Crystal; Space group; System; experiment; Theory; Remark; Result
Be1 Cd4 S5; I-4; Li-on-Cd substitution (Li(Cd)), under the most favorable growth conditions for the defect; -; r2SCAN with HSE06 band edges; further charges may be stable; "ΔEf(q = +1) with the Fermi energy at the VBM 0.79 eV; ΔEf(q = -1) with the Fermi energy at the VBM 1.54 eV"
Be1 Mg1 Mo2 N4; R3m; -; -; DFT-r2SCAN; -; ΔHf -0.94 eV per atom
Al1 F6 Na1 Sr1; Pna21; -; -; DFT-r2SCAN; -; ΔHf -3.84 eV per atom
Ca1 Ga2 Mg3; Immm; -; -; DFT-r2SCAN; -; "interband contribution to ε2 at 3 eV 13; interband contribution to ε2 at 5 eV 3.3"
Cu2 Ga10 Mo1 W3; P4/mmm; -; -; DFT-PBEsol; -; ΔHf -0.01 eV per atom
Bi1 C2 Hf4 Se1; P-6m2; -; -; DFT-r2SCAN; -; "ε1 at 633 nm -0.53; imaginary part of the dielectric constant at a wavelength of 633 nm 16"
8H-silicon carbide; -; -; "SiC (3C, F-43m): electronic permittivity 6.52; SiC (8-layer polytype, P63mc): size of the birefringence 0.0377 (doped, at 584 nm, interference fringes in a prism); SiC (moissanite, P63mc): refractive index 2.69 (single crystal)"; DFT-r2SCAN; -; "min. optical phonon freq. at Γ (imag. as negative) 114.9 cm⁻¹; orientationally averaged electronic relative permittivity εr,∞ 6.592; n∞ (orientational average) 2.567; refractive index difference ne − no 0.031"
Bi1 Eu1 Fr1; P4/nmm; -; -; r2SCAN+rVV10; -; cell volume per atom 48.2 Å³/atom